{"formula": "rhombohedral NpMg₂CaO₆", "sg": "#146", "xc": "HSE", "calculated minimum vertical gap between the valence and conduction bands [eV]": 4.18}
{"formula": "monoclinic Pu₂NpCs₂S₆", "sg": "#12", "xc": "HSE", "calculated minimum vertical gap between the valence and conduction bands [eV]": 1.95}
{"formula": "TeSe2", "sg": "P-3m1", "xc": "HSE", "calculated minimum vertical gap between the valence and conduction bands [eV]": 0.33, "calculated band gap in the presence of spin-orbit coupling [eV]": 0.13, "calculated min. direct gap (incl. SOC) [eV]": 0.13}
{"formula": "rhombohedral Zn₄KSb₃O₁₂", "sg": "#146", "xc": "HSE", "calculated minimum vertical gap between the valence and conduction bands [eV]": 3.86}
{"formula": "rhombohedral Ca₂AtBr₃", "sg": "#166", "xc": "HSE", "calculated minimum vertical gap between the valence and conduction bands [eV]": 4.72, "calculated band gap in the presence of spin-orbit coupling [eV]": 4.01, "calculated min. direct gap (incl. SOC) [eV]": 4.01}
{"formula": "monoclinic MoVF₈", "sg": "#12", "xc": "HSE06+D3", "calculated minimum vertical gap between the valence and conduction bands [eV]": 1.51, "density [g cm⁻³]": 3.94}
{"formula": "TlAgHgTe2", "sg": "Pmc21", "xc": "r2SCAN+rVV10", "calculated minimum vertical gap between the valence and conduction bands [eV]": 0.82}
{"formula": "C2H6NaO3PSe", "sg": "P21/c", "xc": "HSE", "calculated minimum vertical gap between the valence and conduction bands [eV]": 5.16, "calculated band gap in the presence of spin-orbit coupling [eV]": 5.16}
{"formula": "C10H10Cl2N2Si", "sg": "P-1", "xc": "r2SCAN+rVV10", "calculated minimum vertical gap between the valence and conduction bands [eV]": 2.71}
{"formula": "langasite-type strontium tantalum gallium silicate", "xc": "HSE", "calculated minimum vertical gap between the valence and conduction bands [eV]": 5.90, "calculated band gap in the presence of spin-orbit coupling [eV]": 5.81, "calculated min. direct gap (incl. SOC) [eV]": 5.89}
{"formula": "orthorhombic Ba₃AsP", "sg": "#65", "xc": "HSE", "calculated minimum vertical gap between the valence and conduction bands [eV]": 0.65, "calculated band gap in the presence of spin-orbit coupling [eV]": 0.62}
{"formula": "Li2AgNiCl6", "sg": "P1", "xc": "HSE", "calculated minimum vertical gap between the valence and conduction bands [eV]": 1.40}
{"formula": "rhombohedral Y₂SiBr₂", "sg": "#166", "xc": "HSE", "calculated minimum vertical gap between the valence and conduction bands [eV]": 0.88, "calculated band gap in the presence of spin-orbit coupling [eV]": 0.39}
{"formula": "monoclinic HgBa₂B₂S₆", "sg": "#12", "xc": "r²SCAN", "calculated minimum vertical gap between the valence and conduction bands [eV]": 0.76, "calculated band gap in the presence of spin-orbit coupling [eV]": 0.61}
{"formula": "tetragonal germanium(IV) sulfide", "sg": "#122", "xc": "GGA-PBEsol", "calculated minimum vertical gap between the valence and conduction bands [eV]": 2.57}
{"formula": "monoclinic TiSrTlCl₆", "sg": "#9", "xc": "HSE", "calculated minimum vertical gap between the valence and conduction bands [eV]": 2.67, "calculated band gap in the presence of spin-orbit coupling [eV]": 2.61}
{"formula": "tetragonal PaCeS₄", "sg": "#141", "xc": "HSE", "calculated minimum vertical gap between the valence and conduction bands [eV]": 1.76}
{"formula": "Ba2AgScO4", "sg": "P4/mmm", "xc": "HSE", "calculated minimum vertical gap between the valence and conduction bands [eV]": 3.31, "calculated band gap in the presence of spin-orbit coupling [eV]": 3.12}
{"formula": "monoclinic Np₂CrBa₃O₉", "sg": "#8", "xc": "r2SCAN+U", "calculated minimum vertical gap between the valence and conduction bands [eV]": 1.49, "calculated band gap in the presence of spin-orbit coupling [eV]": 1.19}
{"formula": "rhombohedral AlGaSb₂", "sg": "#160", "xc": "HSE06+D3", "calculated minimum vertical gap between the valence and conduction bands [eV]": 1.21, "density [g cm⁻³]": 5.07, "decomposition energy ΔEd (compound minus competing phases) [meV atom⁻¹]": 4}
{"formula": "tetragonal RuRb₂Cl₅F", "sg": "#107", "xc": "HSE", "calculated minimum vertical gap between the valence and conduction bands [eV]": 2.09}
{"formula": "triclinic Al₃CuSe₅", "sg": "#1", "xc": "HSE", "calculated minimum vertical gap between the valence and conduction bands [eV]": 2.81, "calculated band gap in the presence of spin-orbit coupling [eV]": 2.78}
{"formula": "Ni2As2O7", "sg": "P1", "xc": "r2SCAN+U", "calculated minimum vertical gap between the valence and conduction bands [eV]": 3.25}
{"formula": "monoclinic NpCsSe₂F", "sg": "#11", "xc": "HSE", "calculated minimum vertical gap between the valence and conduction bands [eV]": 2.16}
{"formula": "K2Cu(CO3)2", "sg": "Fdd2", "xc": "r2SCAN+U", "calculated minimum vertical gap between the valence and conduction bands [eV]": 2.27}
{"formula": "triclinic C₁₄H₁₀N₄O₆Zn", "sg": "#2", "xc": "HSE", "calculated minimum vertical gap between the valence and conduction bands [eV]": 4.07, "calculated band gap in the presence of spin-orbit coupling [eV]": 4.04}
{"formula": "Rb2AgScBr6", "sg": "Fm-3m", "xc": "HSE", "calculated minimum vertical gap between the valence and conduction bands [eV]": 4.29}
{"formula": "tetragonal PdMoN₄H₁₂O₄", "sg": "#141", "xc": "HSE", "calculated minimum vertical gap between the valence and conduction bands [eV]": 5.08, "calculated band gap in the presence of spin-orbit coupling [eV]": 5.01}
{"formula": "tetragonal Zn₁₀Si₉As₁₂P₄Te₄", "sg": "#82", "xc": "r2SCANh", "calculated minimum vertical gap between the valence and conduction bands [eV]": 1.64, "calculated band gap in the presence of spin-orbit coupling [eV]": 1.50, "density [g cm⁻³]": 4.69, "decomposition energy ΔEd (compound minus competing phases) [meV atom⁻¹]": 35}
{"formula": "wolframite-type magnesium tungsten oxide", "case": "on the r2SCAN structure", "xc": "HSE06 with spin-orbit coupling", "calculated minimum vertical gap between the valence and conduction bands [eV]": 4.93, "lab value": "band gap 4.06 eV (wolframite, monoclinic)"}
{"formula": "ZrI5", "sg": "P-1", "xc": "r2SCAN+rVV10", "calculated minimum vertical gap between the valence and conduction bands [eV]": 1.18, "calculated band gap in the presence of spin-orbit coupling [eV]": 0.89}
{"formula": "monoclinic RuAg₃I₂F₆", "sg": "#12", "xc": "HSE", "calculated minimum vertical gap between the valence and conduction bands [eV]": 0.91}